First-principles data

Gd2O3 (space group Ia-3) was studied in an estimate of Ce³⁺'s light (r2SCAN+U ΔSCF and a learned potential's force constants, scaled to measurement), where its estimated Ce³⁺ 5d→4f emission energy equals 1.89 eV.

La3YO6 (space group Ibca) was studied in an estimate of Ce³⁺'s light (r2SCAN+U ΔSCF and a learned potential's force constants, scaled to measurement), where its estimated Ce³⁺ 5d→4f emission energy equals 1.74 eV.

Within an estimate of Ce³⁺'s light (PBEsol ΔSCF and a learned potential's force constants, scaled to measurement), NaLiCaI4 (space group Pnma) is found to have an estimated Ce³⁺ 5d→4f emission energy of 3.26 eV.